DFT results

## Mg2ReTcO6 (space group R3)
r²SCAN results
crystal density: 6.70 g/cm³
E_hull (compound itself excluded from the hull): 65 meV per atom
E_coh: 5.55 eV atom⁻¹

## C15 LaNi2 (space group Fd-3m, no. 227)
GGA-PBEsol results
crystal density: 9.000 g/cm³
average nearest-neighbor distance ⟨dNN⟩: 2.704 Å
lattice parameter a: 7.232 Å
average of the 16 shortest interatomic distances from the La site: 3.032 Å
experiment: a = 7.312 Å (diffraction)

## orthorhombic NiFeSe2 (nickel iron selenide) (space group Pmma, no. 51)
r2SCAN+rVV10 results
crystal density: 6.72 g/cm³
E_coh: 4.10 eV atom⁻¹

## monoclinic thorium tritelluride (space group P2_1/m, no. 11)
optB88-vdW results
crystal density: 7.08 g/cm³
experiment: density 7.4 g/cm³ (monoclinic, pycnometric)

## tetragonal Sr3Mn2Ni4As6 (strontium manganese nickel arsenide) (space group I4/mmm, no. 139)
r²SCAN results
crystal density: 6.01 g/cm³
E_hull (compound itself excluded from the hull): 7 meV per atom
E_coh: 3.97 eV atom⁻¹
electronic density of states at the Fermi level N(EF): 0.42 per eV per atom

## rhombohedral Ca4FeO5 (calcium iron oxide) (space group R-3m, no. 166)
r2SCAN+rVV10 results
crystal density: 3.86 g/cm³
E_hull (compound itself excluded from the hull): 70 meV per atom
E_coh: 5.66 eV atom⁻¹

## Ba2MgTeO6 (space group Fm-3m)
r²SCAN results
crystal density: 6.44 g/cm³
E_coh: 5.03 eV atom⁻¹

## cubic TlLaTe2 (thallium lanthanum telluride) (space group Fm-3m, no. 225)
r2SCAN+rVV10 results
crystal density: 7.92 g/cm³
E_coh: 4.09 eV atom⁻¹

## cubic Li-Hg compound Li3Hg (space group Fm-3m, no. 225)
r²SCAN results
crystal density: 5.35 g/cm³
E_hull (compound itself excluded from the hull): -25 meV per atom
E_coh: 1.58 eV atom⁻¹
electronic density of states at the Fermi level N(EF): 0.39 per eV per atom

## cubic Rh3H8 (rhodium hydride) (space group Pm-3m, no. 221)
GGA-PBEsol results
crystal density: 7.28 g/cm³
electronic density of states at the Fermi level N(EF): 0.29 per eV per atom

## monoclinic Cs3LaBr6 (cesium lanthanum bromide) (space group P2_1/c, no. 14)
r²SCAN results
crystal density: 3.64 g/cm³
E_hull (compound itself excluded from the hull): 19 meV per atom
E_coh: 3.56 eV atom⁻¹

## rhombohedral Lu-Cr-Al compound Lu2Cr15Al2 (space group R-3m, no. 166)
GGA-PBE results
crystal density: 7.60 g/cm³
E_hull (compound itself excluded from the hull): 234 meV per atom
E_coh: 3.90 eV atom⁻¹
electronic density of states at the Fermi level N(EF): 0.78 per eV per atom

## rhombohedral NaAsF6 (space group R-3)
r²SCAN results
crystal density: 3.23 g/cm³
E_hull (compound itself excluded from the hull): -184 meV per atom
E_coh: 3.74 eV atom⁻¹

## monoclinic MnNbBr6 (manganese niobium bromide) (space group C2, no. 5)
r2SCAN+U+rVV10 results
crystal density: 4.45 g/cm³
E_hull (compound itself excluded from the hull): 37 meV per atom

## tetragonal BNO4 (space group I-4, no. 82)
GGA-PBEsol results
crystal density: 3.056 g/cm³
average nearest-neighbor distance ⟨dNN⟩: 1.395 Å
lattice parameter a: 4.008 Å
c: 6.008 Å
average of the 4 shortest interatomic distances from the N site: 1.378 Å

## tetragonal MgMnFe2As2 (magnesium manganese iron arsenide) (space group P4mm, no. 99)
r²SCAN results
crystal density: 6.15 g/cm³
E_hull (compound itself excluded from the hull): 36 meV per atom
E_coh: 3.69 eV atom⁻¹
electronic density of states at the Fermi level N(EF): 0.06 per eV per atom

## tetragonal BaNb2P2 (barium niobium phosphide) (space group I4/mmm, no. 139)
r²SCAN results
crystal density: 5.72 g/cm³
E_coh: 5.34 eV atom⁻¹
electronic density of states at the Fermi level N(EF): 0.42 per eV per atom

## Sn(OH)Cl (space group C2/m)
r2SCAN+rVV10 results
crystal density: 4.16 g/cm³
E_hull (compound itself excluded from the hull): 23 meV per atom
E_coh: 3.71 eV atom⁻¹

## orthorhombic Ni3Al2Ge (nickel aluminum germanide) (space group Cmcm, no. 63)
r²SCAN results
crystal density: 7.09 g/cm³
E_hull (compound itself excluded from the hull): 72 meV per atom
E_coh: 4.64 eV atom⁻¹
electronic density of states at the Fermi level N(EF): 0.31 per eV per atom

## tetragonal ThCuBeSi2 (thorium copper beryllium silicide) (space group I-4m2, no. 119)
r2SCAN+rVV10 results
crystal density: 7.50 g/cm³
E_hull (compound itself excluded from the hull): 54 meV per atom
E_coh: 5.26 eV atom⁻¹
electronic density of states at the Fermi level N(EF): 0.40 per eV per atom

## tetragonal W5Ge3 (tungsten germanide) (space group I4/mcm, no. 140)
GGA-PBE results
crystal density: 15.29 g/cm³
E_hull (compound itself excluded from the hull): 200 meV per atom
E_coh: 6.45 eV atom⁻¹
electronic density of states at the Fermi level N(EF): 0.58 per eV per atom

## orthorhombic VW8P (vanadium tungsten phosphide) (space group Imm2, no. 44), spin polarisation off
r²SCAN results
crystal density: 16.76 g/cm³
E_coh: 7.33 eV atom⁻¹
electronic density of states at the Fermi level N(EF): 0.37 per eV per atom

## orthorhombic BiCdO2Br (space group Cmcm, no. 63)
r²SCAN results
crystal density: 7.40 g/cm³
E_hull (compound itself excluded from the hull): 21 meV per atom
E_coh: 3.30 eV atom⁻¹

## tetragonal Mn2Co2N (manganese cobalt nitride) (space group P4/mmm, no. 123)
r²SCAN results
crystal density: 7.04 g/cm³
E_coh: 4.34 eV atom⁻¹
electronic density of states at the Fermi level N(EF): 0.46 per eV per atom